## Pu3Co (Cmcm), (021) surface, ending in Pu over PuCo
r2SCAN results
E$_{vac}$ − E$_F$: 2.94 eV

## P63/mmc PdTe(0001) on P42/nmc ZrO2(101)
r2SCAN+rVV10 results
remark: this method failed a lab check: work of separation
ideal work of separation (W$_{sep}$): 0.295 J/m^2

## Ga$_2$Co$_3$Sr (No. 191)
r2SCAN results
μ_Sr: -0.12 μ_B
μ_Co: 1.45 μ_B
μ_Ga: -0.05 μ_B

## Ag$_2$ScYGe$_2$ (No. 156)
r2SCAN results
Fermi-level density of states: 0.12 per eV per atom

## MoSiGe (No. 153)
optB86b-vdW results
remark: doubtful
589 nm refractive index: 5.053
k at 589 nm: 2.642

## C30H22N8O2 (P-1)
r2SCAN+rVV10 results
B/G: 2.13
v$_l$: 3.87 km s⁻¹
shear sound velocity: 2.08 km s⁻¹
average sound speed v$_{avg}$: 2.32 km s⁻¹
Debye temperature (Θ$_D$): 326 K
minimum lattice thermal conductivity κ$_{min}$: 1.0 W/m·K

## CaLa2PtAl3Ge2 (Amm2)
r2SCAN results
unscreened Drude plasma energy: 2.54 eV
minimum unscreened plasma energy over polarizations: 2.32 eV
position of the lowest plasmon resonance: 13.87 eV
solar absorptance α$_s$ (opaque): 48 %
luminous transmittance of a 10 nm thick film: 19 %
hyperbolic window width: 0.00 eV

## P-62m SrP (10-10) grown on Immm LiC (101)
r2SCAN+rVV10 results
ideal work of separation (W$_{sep}$): 0.82 J/m^2
shortest distance across the interface: 2.51 angstrom
interface dipole: 0.28 eV

## SnAg$_8$Mg$_2$ (No. 12), 119Sn nuclear gamma resonance (NGR) spectrum
r2SCAN results
Sn isomer shift δ (vs. CaSnO$_3$ or SnO$_2$): 2.08 mm/s
Mössbauer quadrupole splitting of tin: 0.14 mm/s

## Nb$_3$Te$_{0.5}$Au$_{0.5}$ (No. 223), chemically disordered alloy
r2SCAN results
mean atomic volume: 18.1 Å³ per atom

## Zn2ZrF8 (C2/m), (110) surface, 11.2 Å film
LDA results
conduction band minimum below the vacuum level: 4.56 eV

## BiCu$_2$LiS$_4$ (No. 121), ε$_{biax}$ = +1.5% in the (001) plane
MS1 results
mean density of states in a window of roughly ±0.2 eV centred on E$_F$: 0.375 states/eV per atom

## Mg$_2$TeO$_5$ (No. 15)
HSE06 with spin-orbit coupling where it matters, over all directions results
m$_e$*: 0.46 m0

## InPbCsBr$_4$ (No. 107)
r2SCAN+rVV10 results
average Bader charge of Cs: 0.86 e
average Bader charge of Pb: 1.17 e
average Bader charge of In: 0.76 e
average Bader charge of Br: -0.70 e

## PtCr$_2$WC (No. 123)
SevenNet-l3i5 (machine-learned potential) results
mean atomic volume: 12.6 Å³ per atom

## GaNiPr (No. 62)
r2SCAN results
a-axis resistivity at 300 K: 85 uOhm cm
ρ$_b$(300 K): 83 uOhm cm
c-axis resistivity at 300 K: 90 uOhm cm

## Cs$_6$H$_3$ClF$_2$ (No. 12)
r2SCAN+rVV10 results
n(F 2p) per atom summed over filled states: 5.8
occupied F 2p band center relative to the valence band maximum: -2.99 eV

## AlScO$_3$ (No. 26)
r2SCAN+rVV10 results
mean atomic volume: 10.0 Å³ per atom
measured: AlScO3 (Pnma): volume = 9.30 Å³/atom (diffraction)

## Sr$_3$Ge$_2$B$_6$O$_{16}$ (No. 2), at 600 kelvin
r2SCAN results
κ$_L$ along a: 2.1 W/m·K
κ$_{lat}$ (b axis): 1.4 W/m·K
LTC along the c-axis: 2.5 W/m·K

## AgK$_4$F$_5$ (No. 87)
r2SCAN results
d$_{NN}$(Ag–F): 2.49 angstrom
d$_{NN}$(K–F): 2.57 angstrom

## Hf(CN2)2 (Pbcn)
r2SCAN results
hole mass along the a-axis: 0.67 m0
hole effective mass along the b axis: 1.4 m0
m*$_h$,∥c: 7.0 m0

## Cu$_4$As$_6$N$_{12}$O (No. 217)
MS1 results
remark: doubtful: the average over energy may be far from the value at the Fermi level itself, and can even change the other way
mean density of states in a window of roughly ±0.4 eV centred on E$_F$: 0.404 states/eV per atom
spin polarization P close to the Fermi level: -80.27 %

## Al$_4$BaO$_7$ (No. 31), at 300 kelvin
r2SCAN results
Λ$_{median}$ of heat-carrying phonons: 3.0 nm
median heat-carrier speed: 2.1 km s⁻¹
median τ$_{ph}$ (heat carriers): 1.6 ps

## anhydrous copper nitroprusside (CuFeN$_6$OC$_5$)
r2SCAN results
m*$_h$,∥c: 25 m0